First-principles data

| Formula | Symmetry | experimental value | Method | Result |
|---|---|---|---|---|
| TiNiAs | Pnma | - | r²SCAN | nearest neighbours (Ni–As) 2.33 Å; nearest neighbours (Ti–As) 2.61 Å |
| C8H3B2Br4MnO3 | P-1 | volume = 17.44 Å³/atom (173 K, diffraction) | r2SCAN+rVV10 | volume 17 Å³ per atom |
| TlBa2SbO6 | Fm-3m | - | HSE06+SOC | undoped Seebeck coefficient (900 K) -443 μV/K |
| CaAu2Ga2 | P4/nmm | - | r²SCAN | volume 20 Å³ per atom |